compound	symmetry	case	theory	mean linear thermal expansion coefficient at 300 K [10⁻⁶/K]	mean Grüneisen parameter at 300 K	heat capacity at constant pressure at 300 K [J/(mol K)]	entropy at 298.15 K [J/(mol K)]	expt.
cubic tantalum (Ta)	Im$\bar{3}$m, #229	-	PBEsol	6.794	1.807	25.44	41.21	linear thermal expansion coefficient = 6.6 10⁻⁶/K (fibre), Grüneisen parameter = 1.64 (300 K, thermodynamic value), heat capacity = 25.7 J/(mol K) (at STP), standard entropy = 41.5 J/(mol K) (298.15 K, evaluated compilation)
rock-salt lead telluride (PbTe)	-	-	PBEsol	18.87	2.069	51.10	109.24	linear thermal expansion coefficient = 19.8 10⁻⁶/K (298 K), Grüneisen parameter = 2.03 (rocksalt, X-ray diffraction), heat capacity = 50.5 J/(mol K) (298 K), standard entropy = 110.5 J/(mol K) (298 K)
rock-salt calcium selenide (CaSe)	Fm$\bar{3}$m, #225	pressure: 1 GPa	PET-OMAD-S (machine-learned potential)	15.85	1.573	48.56	69.34	CaSe (Fm-3m) at ambient pressure: heat capacity = 11.5 cal/(mol K) (298.15 K), standard entropy = 69.1 J/(mol K) (298 K)
tetragonal IrRh	P4/mmm, #123	-	PBEsol	6.784	2.392	49.50	65.62	-
rhombohedral RbO$_{3}$I	R3m, #160	-	PBEsol	39.27	1.658	110.20	157.35	-
rock-salt lithium fluoride (LiF)	-	pressure: 15 GPa	PBEsol	15.02	1.392	36.86	26.48	LiF (Fm-3m) at ambient pressure: linear thermal expansion coefficient = 36 10⁻⁶/K, Grüneisen parameter = 1.5 (295 K, quoted experimental value), heat capacity = 9.67 cal/(mol K) (273 to 293 K, mean over range); LiF (cubic, Fm-3m) at ambient pressure: standard entropy = 36 J/(mol K)
KI	Fm-3m	-	PET-OMAD-S (machine-learned potential)	40.08	1.494	52.00	109.90	linear thermal expansion coefficient = 41.2 10⁻⁶/K (300 K), Grüneisen parameter = 1.63 (298 K, thermal expansion), heat capacity = 12.61 cal/(mol K) (298 K), standard entropy = 106.4 J/(mol K) (298 K)
zinc-blende InP	F-43m	-	PET-OMAD-S (machine-learned potential)	3.798	0.493	45.28	64.36	linear thermal expansion coefficient = 4.75 10⁻⁶/K (288 to 923 K), Grüneisen parameter = 0.6 (high-temperature value, thermal expansion), heat capacity = 45.4 J/(mol K) (cubic, 300 K), standard entropy = 59.8 J/(mol K) (298 K)
B4As3N	P-43m	-	LDA	4.219	0.953	127.92	104.80	-
B2 RuGa	Pm$\bar{3}$m, #221	-	PBEsol	10.42	2.384	49.24	65.94	-
AlB2-type magnesium diboride (MgB2)	-	-	LDA	7.999	1.303	48.51	33.30	linear thermal expansion coefficient = 8.1 10⁻⁶/K, heat capacity = 48.09 J/(mol K) (298.81 K, corrected for impurities), standard entropy = 8.6 cal/(mol K) (298 K)
CuRh	P4/mmm	-	PBEsol	10.68	2.165	50.24	66.66	-